crystal  symmetry  system  method  remark  result  lab value
UAu2Bi6  R-3m  -  r2SCAN meta-GGA  -  total magnetic moment per atom 0.0 μB per atom  -
KAs2Te  C2/m  -  r2SCAN+rVV10  -  formation energy per atom -0.5 eV per atom  -
CaInSn2  #123  -  PBEsol with the coupling to phonons  -  Sommerfeld constant γ 8.30 mJ/(mol K²)  -
RbCu4S4  I4/m  -  r2SCAN meta-GGA  -  total magnetic moment per atom 0.0 μB per atom  -
AlSb  F-43m  -  PET-OMat-S+D3(BJ) (machine-learned potential)  -  atomic volume 29 A^3/atom  volume 28.86 Å³/atom (diffraction)
PbCdSe2  P3m1  -  r2SCAN+rVV10  -  total magnetic moment per atom 0.0 μB per atom  -
K3Zn(NO3)Cl4  #62  -  r2SCAN+rVV10  -  total magnetic moment per atom 0.0 μB per atom  -
LaRuSi  #129  -  r2SCAN meta-GGA  -  total magnetic moment per atom 0.0 μB per atom  -
Al4Si7P5  P-4m2  -  r2SCAN meta-GGA  -  r2SCAN full-QHA average linear CTE at room temperature 3.6 ×10⁻⁶ K⁻¹; degree of cancellation of the positive CTE contribution by negative thermal expansion (NTE) modes at room temperature, calculated with r2SCAN 27 %  -
MgZn2O3  I-4m2  +4.5% uniaxial strain along [001], other dimensions held  RPBE+D3  -  orientationally averaged effective hole mass (harmonic average) 0.677 m₀  -
BaMn2N2  #139  -  r2SCAN meta-GGA  -  largest atomic magnetic moment 3.28 μ_B; saturation magnetization 0.00 T; energy change from FM to the most stable non-FM ordering -670 meV per magnetic atom  -
Ru2CoNiSi8  #99  -  DFT (PBE)  -  a-axis lattice constant 3.796 Å; lattice constant c 11.74 Å; mass per unit volume 5.346 g/cm³; mean nearest-neighbor separation 2.372 Å; smallest first-neighbour distance of silicon 2.303 Å; maximum first-shell Si–neighbour separation r_max 2.756 Å  -
Sc2B3H  #166  -  r2SCAN meta-GGA  -  mass per unit volume 3.52 g/cm³; decomposition energy (negative if stable) 22 meV atom⁻¹; cohesive energy 5.67 eV per atom; N(E_F) 0.26 per eV per atom  -
RbIrPb3  #194  -  r2SCAN+rVV10  -  B_0 30 GPa  -
BaGa2Se4  #97  -  r2SCAN+rVV10  -  mass per unit volume 4.93 g/cm³; decomposition energy (negative if stable) 8 meV atom⁻¹; cohesive energy 3.99 eV per atom  BaGa2Se4 (SrAl2Se4 type, Cccm): density 4.78 g/cm³ (directly measured density)
Rb7CaLu6F27  #71  -  r2SCAN meta-GGA  -  static k value 7  -
magnesium fluosilicate (MgSiF6)  #148  -  r2SCAN meta-GGA  -  optical dielectric constant 1.92  -
potassium bromoplatinite (K2PtBr4)  #123  +1% equibiaxial strain in (001)  DFT (PBEsol)  without LO-TO splitting  highest phonon wavenumber at q = 0 (without LO–TO splitting) 234 1/cm  unstrained K2PtBr4 (P4/mmm): highest zone-centre phonon 232 cm⁻¹ (vibrational spectroscopy)
NaPbF3  #182  -  DFT (PBEsol)  -  total magnetic moment per atom 0.0 μB per atom  -
CsTaO3  Pm-3m  -  r2SCANh  -  atomic volume 14 A^3/atom  -
manganomanganic oxide (Mn3O4)  #63  -  r2SCAN+U  -  atomic volume 10 A^3/atom  Mn3O4 (I41/amd): volume 11.21 Å³/atom (diffraction)
Fe2CrO4F2  #136  -  r2SCAN+rVV10  -  mass per unit volume 4.87 g/cm³; decomposition energy (negative if stable) 97 meV atom⁻¹; cohesive energy 5.05 eV per atom; N(E_F) 0.57 per eV per atom  -
La2I2Br  #166  -  r2SCAN+rVV10  -  mass per unit volume 5.68 g/cm³; decomposition energy (negative if stable) 50 meV atom⁻¹; cohesive energy 4.16 eV per atom; N(E_F) 0.54 per eV per atom  -
cobalt(II) metasilicate (CoSiO3)  #148  -  r2SCAN+U  -  mass per unit volume 4.99 g/cm³; decomposition energy (negative if stable) 90 meV atom⁻¹  CoSiO3 (orthopyroxene, Pbca): density 4.222 g/cm³
BaCu6As2  #123  -  r2SCAN meta-GGA  -  elastic shear modulus 27 GPa; Young's modulus 73 GPa  -
InGaTe2  -  free-standing 2D crystal, two stacked monolayers, same orientation, tellurium over hollow sites  PBEsol+D4  -  interlayer binding energy of the bilayer 0.358 J/m2  -
AgCoF3  #15  -  r2SCAN+U  -  mass per unit volume 5.93 g/cm³; decomposition energy (negative if stable) -6 meV atom⁻¹  -
rutile zinc(II) fluoride  #136  -  GW (G0W0 from PBEsol)  -  calculated bandgap energy 7.1 eV  band gap 7.0 eV
AgBi2O2Br3  #44  -  r2SCANh  -  calculated bandgap energy 1.0 eV  -
orthorhombic inverse perovskite Ca3SiO  #62  -  HSE06 hybrid DFT  -  formation energy per atom -1.5 eV per atom  -
BaTm2NiO5  #127  -  r2SCAN meta-GGA  -  atomic volume 13 A^3/atom  BaTm2NiO5 (Immm): volume 13.41 Å³/atom (diffraction)
2H-SnS2  P-3m1  -1.5% biaxial strain in the (0001) plane, other dimensions held  DFT-LDA  -  orientationally averaged effective hole mass (harmonic average) 0.622 m₀; strain energy per atom 5.620 meV atom⁻¹; average in-plane stress (tensile positive) -2.895 GPa  -